crystal & symmetry & case & method & result & observed \\
\hline
NbPtZn & Immm & - & DFT (r2SCAN) & absorptive part of the interband relative permittivity at 0.5 eV 42; absorptive part of the interband relative permittivity at 0.75 eV 33; absorptive part of the interband relative permittivity at 1 eV 34; absorptive part of the interband relative permittivity at 1.25 eV 43; absorptive part of the interband relative permittivity at 1.5 eV 43; absorptive part of the interband relative permittivity at 2 eV 34 & - \\
Ag2CdSiTeSe3 & #8 & H_i, under the most favorable growth conditions for the defect & r²SCAN+rVV10 with HSE06 band edges & formation energy in the +1 charge state with the Fermi level at the valence band maximum 0.96 eV; formation energy in the -1 charge state with the Fermi level at the valence band maximum 2.50 eV & - \\
CeHf3O8 & P1 & - & r²SCAN + SOC & spin-splitting energy ΔE (VB) 2 meV; valence-band spin-splitting constant 0.07 eV Å; CB spin splitting 50 meV & - \\
TaNbNiP & #11 & - & DFT (r2SCAN) & real part of the dielectric function at 633 nm 5.4; dielectric loss factor ε″ at 633 nm wavelength 23 & - \\
copper bismuth oxide & #108 & - & DFT (r2SCAN) & stiffness coefficient c11 115 GPa; stiffness coefficient c12 76.3 GPa; stiffness coefficient c13 -6.9 GPa; stiffness coefficient c33 99.0 GPa; stiffness coefficient c44 13.8 GPa; stiffness coefficient c66 65.9 GPa & - \\
Ba2Rh3O9 & I23 & - & hybrid DFT (HSE06) & calculated Eg (one spin channel) 3.69 eV & - \\
hexagonal pentatitanium trisilicide & - & - & DFT (r2SCAN) & thermal pressure slope ∂Pth/∂T along a at 300 K 2.7 MPa/K; thermal pressure slope ∂Pth/∂T along b at 300 K 2.7 MPa/K; thermal pressure slope ∂Pth/∂T along c at 300 K 4.3 MPa/K & - \\
Y4Ir2In5 & P2/m & - & DFT (r2SCAN) & L* value 80; redness (a*) 2; CIELAB b* (+ yellow, − blue) 10; C*ab 10 & - \\
rhombohedral RbTbSe2 (10-14)/rhombohedral Al2O3 (0001) & - & - & r²SCAN+rVV10 & ideal work of separation 1.16 J/m2; closest atomic contact across the interface 2.40 Å; interfacial dipole -0.22 eV & - \\
thallous phosphate & #173 & - & r²SCAN + SOC & r2SCAN band gap with spin-orbit coupling 2.81 eV & - \\
Pd2AlGa & P4/mmm & 2 + 2 superlattice & hybrid DFT (HSE06) & ΔHf -0.90 eV atom⁻¹ & - \\
Ba2MgBiSb & #36 & H_i & r²SCAN+rVV10 with HSE06 band edges & (−/+) transition level above the valence band 0.42 eV; (−/+) transition level below the conduction band 0.77 eV & - \\
CrTiO4 & P21/c & - & DFT (r2SCAN) & average volume per atom 9.9 Å^3/atom & - \\
C14H16Ag2F6N6O8S2 & C2/m & - & hybrid DFT (HSE06) & calculated smallest direct gap 2.91 eV; calculated energy gap including spin-orbit interaction 2.87 eV & - \\
ScCr2Pd9 & P4/mmm & - & DFT (r2SCAN) & Sc 3d PDOS per atom integrated over occupied states 1.7; Sc 3d-band center vs. EF (occupied states) -2.74 eV; Cr 3d PDOS per atom integrated over occupied states 4.8; Cr 3d-band center vs. EF (occupied states) -1.79 eV; Pd 4d PDOS per atom integrated over occupied states 9.3; Pd 4d-band center vs. EF (occupied states) -2.79 eV & - \\
AgGaSnSe4 & #82 & - & hybrid DFT (HSE06) & high-frequency dielectric constant ε∞ 7.00; RI 2.65; birefringence 0.039; reflectance in the transparent region below the gap 0.204; electronic polarizability 29.5 Å³ per formula unit & - \\
Li2BeCl4 & #62 & - & DFT (r2SCAN) & total magnetic moment per atom 0.00 μ_B/atom & - \\
K2Mg2AsP & #99 & O_As, under the most favorable growth conditions for the defect & r²SCAN+rVV10 with HSE06 band edges & ΔHf (EF = E_VBM + Eg/2) 1.55 eV & - \\
C20H24BrNO3 & #1 & - & r²SCAN+rVV10 & C 2p PDOS per atom integrated over occupied states 2.8; band center ε_2p − E_VBM of occupied C states -4.55 eV; H 1s PDOS per atom integrated over occupied states 0.7; band center ε_1s − E_VBM of occupied H states -4.74 eV; O 2p PDOS per atom integrated over occupied states 4.5; band center ε_2p − E_VBM of occupied O states -3.73 eV & - \\
ErFe6Al6 & #71 & - & DFT (r2SCAN) & average volume per atom 14.1 Å^3/atom & - \\
SrCu2Si2 & I4/mmm & - & DFT-PBEsol & average volume per atom 16.8 Å^3/atom & volume 17.64 Å³/atom (diffraction) \\
Y6Pd2Zn & #71 & - & DFT (r2SCAN) & shortest Pd–Pd distance 2.71 Å; first-neighbor distance r(Y–Pd) 2.76 Å; first-neighbor distance r(Y–Zn) 3.06 Å & - \\
CaMg3La2 & #123 & keeping the SrMg3La2 lattice & DFT-PBEsol & ρab (phonon-limited, 300 K) 70.88 μΩ-cm; ρph(300 K) along c 59.02 μΩ-cm; λ 0.394; electron mean free path at 300 K 4.034 nm & - \\
ordered Sr0.5Ca0.5O & #166 & - & PET-OMAD-S (machine-learned potential) & C44 68.61 GPa; νH 0.239; speed of sound (longitudinal, polycrystalline) 6.530 km/s; S-wave velocity of the polycrystalline material 3.826 km/s; ΘD (elastic) 510.6 K & - \\